Computed values

| Compound | Symmetry | System | Functional | Remark | Result | lab value |
|---|---|---|---|---|---|---|
| trigonal As2HoO6Tl3 | P-3m1 | - | DFT (r2SCAN) | 4f levels left out | energy above hull 14 meV/atom; density 7.73 g/cm³; formation energy with spin-orbit coupling -1.674 eV/atom | - |
| tetragonal ordered In0.5Al0.5Se | I4/mcm | - | HSE06 with spin–orbit coupling | - | undoped Seebeck coefficient (a, 300 K) 35 μV/K; undoped Seebeck coefficient (a, 600 K) 58 μV/K; undoped Seebeck coefficient (a, 900 K) 71 μV/K; undoped Seebeck coefficient (c, 300 K) -12 μV/K; undoped Seebeck coefficient (c, 600 K) -25 μV/K; undoped Seebeck coefficient (c, 900 K) -33 μV/K | - |
| triclinic Fe2O7P2 | P-1 | - | r²SCAN+U | - | Curie Weiss temperature 0.36 K | - |
| monoclinic AlCo2Y2 | C2/c | - | DFT (r2SCAN) | - | magnetic moment 0.00 μB/atom | - |
| cubic CaCl6Cs2Pu | Fm-3m | - | r²SCAN+U | - | field gradient Vzz (Cs) -0.023 ×10²¹ V/m²; field gradient's asymmetry (Cs) 0.00; quadrupole coupling size (Cs) 0.0019 MHz; highest NQR line (Cs) 0.0004 MHz; field gradient Vzz (Ca) -0.067 ×10²¹ V/m²; field gradient's asymmetry (Ca) 0.00 | - |
| cubic Co2IrSi | F-43m | - | DFT (r2SCAN) | - | magnetisation 0.79 T; spin polarisation at Fermi level -33 % | - |
| rhombohedral CO2 | R-3c | - | r²SCAN+rVV10 | - | calculated least direct gap 7.38 eV | - |
| tetragonal Al2SeSi | I-42d | - | DFT (LDA) | - | elastic Debye temperature 389.0 K | - |
| ZrMnPt2 | I4/mmm | - | r²SCAN with spin–orbit coupling | - | magnetic anisotropy constant -3.58 MJ/m³; magnetic anisotropy energy -1.5 meV per magnetic atom | - |
| tetragonal IOTm | P4/nmm | temp. 300 K | r²SCAN+rVV10 | - | cubic forces at classical thermal displacements percent of harmonic 14; four phonon percent of heat carrying phonons scattering 11; tunnelling percent of conductivity 2 | - |
| monoclinic Na2O2Zn(11-1) surface | P2_1/c | - | DFT (r2SCAN) | - | surface ionization energy 3.58 eV | - |
| tetragonal AlHfNi6 | P4/mmm | - | DFT (r2SCAN) | - | log moment slope with log volume 1.20; hydrostatic bulk modulus 201 GPa | - |
| triclinic C8H7CoN3OS2 | P-1 | - | r²SCAN+rVV10 | - | bulk modulus 16 GPa | - |
| tetragonal Cl3CsTl | I4/m | - | r²SCAN+rVV10 shifted to the HSE06 gap | - | calculated onset above band gap 0.58 eV; onset of direct absorption at 10 per μm 2.38 eV; direct absorption at 589 nm 0.00 per μm; efficiency of an ideal solar cell 0.5 μm thick by direct absorption 10.5 % | - |
| monoclinic PaRb2Sc2Se6 | C2/m | - | r²SCAN+rVV10 | - | distance to the next valence band of its spin 1.71 eV; distance to the valence top of the other spin 1.61 eV | - |
| monoclinic FeSSb | P2_1/c | - | r²SCANh | - | calculated band gap 1.41 eV | - |
| orthorhombic AgInSr | Imm2 | - | DFT (r2SCAN) | - | lattice constant a 4.980 Å; lattice constant b 7.992 Å; lattice constant c 8.307 Å; density 6.234 g/cm³; mean distance to the nearest neighbour 3.044 Å | a = 4.959, b = 7.947, c = 8.519 Å (X-ray diffraction, on the paper's own axes) |
| monoclinic C14H14N4S2 | P2_1/c | - | r²SCAN+rVV10 | - | hole mass (at 20° from c) 15 m_e; hole mass (along b) 28 m_e; hole mass (at 20° from the normal to the bc plane) 31 m_e | - |
| trigonal Cd5MgS4Se2 | P-3m1 | - | DFT-PBEsol | - | volume 20.2 Å³/atom | - |
| cubic AgCr4Se8Sn | F-43m | - | r²SCAN with spin–orbit coupling | - | orbital moments (spins along a, Ag) 0.004 μB; orbital moments (spins along a, Cr) -0.006 μB | - |
| h-BN | P6_3/mmc | - | GW (G₀W₀@r²SCAN) | - | calculated band gap 5.67 eV | band gap = 5.9 eV (hexagonal) |
| rhombohedral Lu3O6Sc | R-3 | - | r²SCAN shifted to the HSE06 gap | - | onset of direct absorption at 1 per μm 6.01 eV; calculated onset above band gap 0.06 eV; onset of direct absorption at 10 per μm 6.67 eV; direct absorption at 589 nm 0.00 per μm; efficiency of an ideal solar cell 0.5 μm thick by direct absorption 0.0 % | - |
| tetragonal AgMnPd2 | I4/mmm | - | DFT (r2SCAN) | - | width of hyperbolic range 0.00 eV; mean interband ε2 from 800 to 2500 nm 21 | - |
| tetragonal BaSiSr | P4/nmm | - | DFT (r2SCAN) | - | elastic constant (C11) 50.8 GPa; elastic constant (C12) 3.6 GPa; elastic constant (C13) 20.2 GPa; elastic constant (C33) 54.7 GPa; elastic constant (C44) 8.2 GPa; elastic constant (C66) 17.7 GPa | - |
| rhombohedral Bi2Se3 | - | - | r²SCAN-L | - | formation energy -0.44 eV/atom | formation enthalpy = -139.95 kJ/mol |
| Pnma Sr3GeO(010) with a P4/mmm TiAlN2(001) [rock salt (100)] overlayer | - | - | r²SCAN+rVV10 | - | shortest distance across 1.84 Å | - |
| tetragonal Be3Te4Zn | I-42m | temperature: 300 | Boltzmann equation in r²SCAN+rVV10 | - | mean lattice thermal conductivity in r2SCAN with dispersion forces at 300 K 22.8 W/(m K); lattice thermal conductivity in its worst direction at 300 K by the Boltzmann equation in r2SCAN 21.20 W/(m K); ratio of the best direction's lattice thermal conductivity to the worst's at 300 K by the Boltzmann equation in r2SCAN 1.12; mean width of the phonons, as a share of their frequency, at 300 K by the Boltzmann equation in r2SCAN 0.42 %; share of the lattice thermal conductivity that is tunnelling between modes at 300 K by the Boltzmann equation in r2SCAN 0.34 % | - |
| monoclinic Li2S4ScY | P2/m | - | DFT-PBEsol | - | mean electronic relative permittivity 6.677; long-wavelength refractive index (mean over directions) 2.584 | - |
| c-N4Zr3 | I-43d | - | hybrid DFT (HSE06) | - | calculated band gap 1.56 eV | band gap = 1.6 eV (cubic Th3P4 type, direct; spectroscopy combined with theory, soft X-ray spectroscopy) |
| orthorhombic Hf3O8Sn | Immm | - | DFT (r2SCAN) | - | bulk modulus 222 GPa | - |
| Al2B4SbAs5 | Cm | - | DFT (r2SCAN) | - | volume 17.3 Å³/atom | - |
| CdGa2O4 | P-42m | - | DFT-PBEsol | - | lowest optical phonon at the zone centre (negative if imaginary) 85.39 cm⁻¹; mean electronic relative permittivity 4.021; mean lattice thermal conductivity at 300 K 11.95 W/(m K); lattice thermal conductivity across the c axis at 300 K 14.19 W/(m K); lattice thermal conductivity along the c axis at 300 K 7.472 W/(m K); mean lattice thermal conductivity at 300 K with a single isotope of each element 12.18 W/(m K) | - |